Values from experiment

Q: What volume of the conventional unit cell has been measured for Na2ZrF6 (P21/c, Z = 4, diffraction)?
A: 480.3 Å³, or 13.34 Å³ per atom.

Q: What volume of the conventional unit cell has been measured for YAs (NaCl structure, Fm-3m, 8 atoms per cell)?
A: 194.7 Å³, or 24.34 Å³ per atom.

Task: give the experimental result for NaMg3Al6(BO3)3Si6O18(OH)4 (dravite, R3m, hexagonal axes, 162 atoms per cell).
Answer: volume of the conventional unit cell 1581 Å³, or 9.76 Å³ per atom

Q: What volume of the conventional unit cell has been measured for ErCo2Ge2 (I4/mmm, Z = 2, powder X-ray diffraction)?
A: 156.2 Å³, or 15.62 Å³ per atom.

Q: What volume of the conventional unit cell has been measured for SiO2 (cristobalite, Fd-3m, Z = 8, single crystal, cubic)?
A: 370.1 Å³, or 15.42 Å³ per atom.

Q: What volume of the conventional unit cell has been measured for V2Ga5 (tetragonal, P4/mbm, Z = 2)?
A: 214.2 Å³, or 15.30 Å³ per atom.

Task: give the experimental result for Ba3MnNb2O9 (P-3m1, 15 atoms per cell, diffraction).
Answer: volume of the conventional unit cell 209 Å³, or 13.93 Å³ per atom

Q: What volume of the conventional unit cell has been measured for H18C4SN2O5 (P212121, Z = 4, 120 K, diffraction)?
A: 978.8 Å³, or 8.16 Å³ per atom.

Q: What volume of the conventional unit cell has been measured for Cs2NaAlF6 (R-3m, hexagonal axes, 60 atoms per cell, diffraction)?
A: 987.5 Å³, or 16.46 Å³ per atom.

Task: give the experimental result for YH2 (Fm-3m, 12 atoms per cell, diffraction).
Answer: volume of the conventional unit cell 144.3 Å³, or 12.02 Å³ per atom

Task: give the experimental result for CoFeTiAl (F-43m, Z = 4, powder, room-temperature XRD refinement).
Answer: volume of the conventional unit cell 200.3 Å³, or 12.52 Å³ per atom

Task: give the experimental result for C5H4ON4ICl (P21/c, Z = 4, 125 K, diffraction).
Answer: volume of the conventional unit cell 818.2 Å³, or 12.78 Å³ per atom